Within r2SCAN+rVV10, C24H30N8O6S2 (space group P-1, #2) is found to have a minimum hydrogen–nitrogen bond distance d_min of 1.01 Å, a minimum carbon–hydrogen bond distance d_min of 1.08 Å, a N–N nearest-neighbor distance of 1.26 Å, a minimum carbon–nitrogen bond distance d_min of 1.33 Å, a C–C nearest-neighbor distance of 1.34 Å and a minimum oxygen–sulfur bond distance d_min of 1.46 Å. Within r2SCAN with HSE06 band edges, a substitutional Nb impurity at the Hf site in Ba2HfO4 (space group I4/mmm, #139) is found to have a transition level ε(1−/0) measured from the VBM of 4.45 eV, a transition level ε(2−/1−) measured from the VBM of 4.82 eV and a transition level ε(2−/1−) measured down from the CBM of 0.03 eV. Within r2SCAN-L, PdB (space group I41/amd) is found to have a near-Fermi-level density of states (DOS, window half-width ≈ 0.2 eV) of 0.248 states/eV per atom. Within r2SCAN+rVV10, BaSc2Bi2 (space group I4/mmm) is found to have a plasma energy of 2.35 eV, a root-mean-square Fermi velocity of 3.74 ×10⁵ m/s, a figure of merit ρ_0λ of 35.2 ×10⁻¹⁶ Ω m², a plasma frequency along the direction where it is lowest of 2.19 eV, a maximum Drude plasma frequency of 2.63 eV and a ρ × λ (best axis) of 34.2 ×10⁻¹⁶ Ω m². Ca2Cu3As4 (space group Ibam, #72) was studied in r²SCAN, where its plasma energy equals 2.98 eV, its root-mean-square Fermi velocity equals 5.41 ×10⁵ m/s, its figure of merit ρ_0λ equals 31.2 ×10⁻¹⁶ Ω m², its plasma frequency along the direction where it is lowest equals 2.93 eV, its maximum Drude plasma frequency equals 3.04 eV and its ρ × λ (best axis) equals 29.2 ×10⁻¹⁶ Ω m². FeCoRhPt (space group I-4m2, #119) was studied in r²SCAN, where its unscreened Drude plasma frequency ħω_p equals 6.24 eV, its lowest bare plasma energy over all polarisations equals 6.09 eV, its energy of the lowest-lying plasmon equals 23.67 eV, its −ε_1/ε_2 at 633 nm equals 0.06, its total solar absorptance of an opaque surface equals 34 % and its daylight transmittance of a 10 nm film equals 14 %. Cd3BeSe4 (space group P-43m) was studied in r2SCAN+rVV10, where its energy separation ΔE to the next valence band equals 0.00 eV. phenacite-type Ge3N4 was studied in MACE-MPA-0 (a learned potential that was trained on PBE), at its own relaxed structure and not DFT's, where its ΔH_f equals 0.0 eV/atom. When Ge3N4 (phase not stated) is measured, the formation enthalpy is -61.9 kJ/mol, or -0.0917 eV/atom (298 K). Within r²SCAN, ScTiNiSi2 (space group C2/m, #12) is found to have an ε′(633 nm) of 4.9 and an imaginary part of the relative permittivity at 633 nm of 20. Mn2FeRh3 (space group P4/mmm, #123) was studied in r2SCAN with spin–orbit coupling, where its spin-only magnetisation equals 1.87 T. Within r²SCAN, LaSc2Ga2 (space group I4/mmm) is found to have a net magnetic moment μ of 0.0 μB/atom. Sn(SCN)2 (space group P-1) was studied in r2SCAN+rVV10, where its elastic modulus c24 equals -3.0 GPa, its elastic modulus c25 equals 2.6 GPa, its elastic modulus c26 equals -3.7 GPa, its elastic modulus c34 equals 2.2 GPa, its elastic modulus c35 equals -4.7 GPa and its elastic modulus c36 equals 0.5 GPa. Within HSE06, SrMnSb2 (space group P4/nmm, #129) (+1.5% biaxial strain in (001), no Poisson relaxation) is found to have a max. atomic spin moment m_s of 4.473 μB. In experiments on unstrained SrMnSb2 (orthorhombic Pnma), the ordered moment is 3.8 μB (for Mn, neutron diffraction). YRu2AlC (space group Cmcm, #63) was studied in r²SCAN, where its ΔH_f equals -0.5 eV/atom. FrAgF5 (space group C2/m, #12) ((010)-plane biaxial strain: +2%) was studied in HISS, where its V/N equals 20 Å3/atom. VZnCd2Sn3 (space group C2/m, #12) was studied in HSE06 (remark: not the ground state), where its theoretical energy gap equals 0.0 eV. Within r²SCAN, ordered Ge0.5Si0.5 (space group C2/m, #12) is found to have an electron density-of-states effective mass of 1.1 mₑ, an electron effective density of states (Nc) at 300 K of 2.8e+19 cm^-3, a splitting between the lowest and second-lowest conduction bands of 0.13 eV, an effective mass of a hole (m*_h) of 0.25 mₑ, a density-of-states mass m_d* for holes of 0.33 mₑ and a valence band effective density of states N_v at 300 K of 4.8e+18 cm^-3. Within r2SCAN with HSE06 band edges, a film of GdSi on Si(001), with segregated Ag (remark: this method failed its lab check; 4f levels left out) is found to have an electron Schottky barrier of 0.35 eV and a hole Schottky barrier of 0.77 eV. Within r2SCAN+U, CsLiUI6 (space group P-31c) is found to have a V/N of 51 Å3/atom. Within r2SCAN+rVV10, LiScGeS3 (space group P21/m, #11) is found to have a V/N of 20 Å3/atom. Within PET-OMAD-S (machine-learned potential), Ga3AlN2Sb2 (space group Cm) (remark: without LO-TO splitting) is found to have a highest optical phonon frequency at Γ of 893 cm^-1. LuAgSSe (space group R-3m, #166) (+3% biaxial strain in (11-20), no Poisson relaxation) was studied in r2SCAN+D3(BJ), where its energy relative to the unstrained structure equals 18.00 meV atom⁻¹ and its avg. in-plane stress (+ = tension) equals 4.053 GPa. Ir3Fe (space group Cmcm, #63) ((001)-plane biaxial strain: +1%) was studied in PET-OMat-S (machine-learned potential), where its V/N equals 14 Å3/atom. Within r²SCAN, CaScMg4 (space group C2/m) is found to have an orbital-resolved DOS at E_F for Ca 3d (eV⁻¹ per Ca atom) of 0.57 and an orbital-resolved DOS at E_F for Sc 3d (eV⁻¹ per Sc atom) of 1.59. antiperovskite Mn3PdN was studied in r²SCAN, where its Raman scattering efficiency S of the strongest mode equals 0 ×10⁻⁹ per cm per sr and its differential Raman cross section per unit volume summed over all lines equals 0 ×10⁻⁹ per cm per sr. Sc6InSn (space group P4/mmm, #123) was studied in r²SCAN, where its μ_In equals -0.06 μB and its μ_Sn equals -0.07 μB. Within r2SCAN+rVV10, TlUTe2Cl (space group P21/m, #11) is found to have a b-axis electron effective mass of 3.1 mₑ, a m_e* at 14° from the ab-plane normal of 7.4 mₑ and an electron effective mass m_e* at 14° from a of 16 mₑ. Within HSE06, InGa6P4Sb3 (space group Cm, #8) is found to have a unit-cell edge length a of 13.68 Å, a lattice constant b of 4.095 Å, a c of 12.27 Å, a crystallographic density D_x of 4.963 g/cm3, a mean nearest-neighbor separation of 2.442 Å and a lattice parameter β (conventional cell) of 95.54 degrees. Ti2MnAg (space group P4/mmm, #123) was studied in r²SCAN, where its ratio of absorption cross-section to particle volume for a small sphere suspended in water at wavelengths of 400 to 700 nm equals 11 μm²/μm³ and its ratio of absorption cross-section to particle volume for a small sphere suspended in water at wavelengths of 700 to 1350 nm equals 5.0 μm²/μm³. Within r²SCAN, delafossite CuAlO2 (space group R-3m, #166) is found to have a root-mean-square displacement of Cu along one axis at 0 K of 0.045 Å, a root-mean-square displacement of Al along one axis at 0 K of 0.042 Å and a root-mean-square displacement of O along one axis at 0 K of 0.048 Å. AmMg3P3 (space group P63/mmc) was studied in r²SCAN, where its interband contribution to ε_2 at 3 eV equals 3.9 and its interband contribution to ε_2 at 5 eV equals 10. Co on Mg's site in Ba2MgC6O6N6 (space group R-3) was studied in r2SCAN with HSE06 band edges, where its transition level ε(1+/2+) measured from the VBM equals 0.19 eV, its transition level ε(1+/2+) measured down from the CBM equals 5.50 eV, its transition level ε(0/1+) measured from the VBM equals 1.24 eV, its transition level ε(0/1+) measured down from the CBM equals 4.45 eV, its transition level ε(1−/0) measured from the VBM equals 4.54 eV and its transition level ε(1−/0) measured down from the CBM equals 1.15 eV.